DFT (r2SCAN) run on 4H-SiC [P63mc, #186], defect pair of a nitrogen interstitial and an oxygen interstitial (remark: N_i–O_i can rearrange into a lower defect) finished: metastable transition level above valence band (0/-1) = 0.97 eV
DFT (r2SCAN) run on Mn2Ni5Al [Fmmm, #69] finished: nearest neighbours (Mn–Ni) = 2.48 Å, nearest neighbours (Ni–Al) = 2.49 Å, nearest neighbours (Ni–Ni) = 2.49 Å
DFT (r2SCAN) run on Hf5FeSn3 [P63/mcm], 119Sn Mössbauer spectrum finished: isomer shift against CaSnO3 or SnO2 (Sn) = 1.63 mm/s, quadrupole splitting (Sn) = 0.85 mm/s, field gradient Vzz (Sn) = -9.50 ×10²¹ V/m², field gradient's asymmetry (Sn) = 0.69
DFT (r2SCAN) run on NbMoRhIr [Pmmm, #47] finished: colour CIELAB (L*) = 82, colour CIELAB (a*) = -2, colour CIELAB (b*) = -1, colour CIELAB (C*) = 2
DFT (r2SCAN) run on Ca2Ag5Al4 [Fmmm, #69] finished: resistivity times mean free path along worst axis = 22.9 ×10⁻¹⁶ Ω m²
an estimate of Ce³⁺'s light (r²SCAN+U ΔSCF and a learned potential's force constants, scaled to measurement) run on KGdOF2 [Pnma] finished: estimated energy of Ce³⁺'s 5d-4f emission = 2.40 eV
r²SCAN+rVV10 run on Fm-3m ZrO2(110) on Pmc21 AlGaN2(100) [wurtzite (11-20)] finished: work of separation = 2.08 J/m², shortest distance across = 1.76 Å, interface dipole = -1.77 eV
hybrid DFT (HSE06) run on Rb2NaHoF6 [I4/m], electrons finished: Seebeck coefficient at 300 K (doping 1e+18 per cm³) = -405 μV/K, Seebeck coefficient at 300 K (doping 1e+19 per cm³) = -214 μV/K, Seebeck coefficient at 300 K (doping 1e+20 per cm³) = -68 μV/K
DFT (r2SCAN) run on Mg6ZnAl [P-6m2] finished: absorption of a small sphere in water (400 to 700 nm) = 5.5 μm²/μm³, absorption of a small sphere in water (700 to 1350 nm) = 1.5 μm²/μm³
DFT (r2SCAN) run on V5Cu [Cmmm, #65] finished: states at the Fermi level = 0.91 per eV per atom
r²SCAN+rVV10 shifted to the HSE06 gap run on K2ZrCl4F2 [C2/m, #12] finished: onset of direct absorption at 1 per μm = 5.26 eV, calculated onset above band gap = 0.30 eV, onset of direct absorption at 10 per μm = 5.34 eV, direct absorption at 589 nm = 0.00 per μm, efficiency of an ideal solar cell 0.5 μm thick by direct absorption = 0.0 %
DFT (r2SCAN) run on Pb8Te [I4/mmm, #139] finished: resistivity times mean free path along worst axis = 14.0 ×10⁻¹⁶ Ω m²
r²SCAN+U run on BiMg2CrO6 [Cmcm, #63] finished: formation energy = -2.20 eV/atom
r²SCAN with HSE06 band edges run on Y2(CO3)3 [I213], interstitial O, in the growth that favours it most finished: formation energy with Fermi level at valence band top (charge +2) = 0.66 eV, formation energy with Fermi level at valence band top (charge +1) = 0.96 eV, formation energy with Fermi level at valence band top (charge 0) = 2.78 eV, formation energy with Fermi level at valence band top (charge -1) = 6.98 eV, formation energy with Fermi level at valence band top (charge -2) = 10.63 eV
hybrid DFT (HSE06) run on Mg2ZnO3 [Immm, #71] finished: calculated band gap = 4.81 eV
r²SCAN+rVV10 run on AgPbSbTe3 [Imm2, #44] finished: density = 7.56 g/cm³, energy above competing phases = 41 meV/atom, cohesive energy = 2.94 eV/atom, states at Fermi level = 0.12 per eV per atom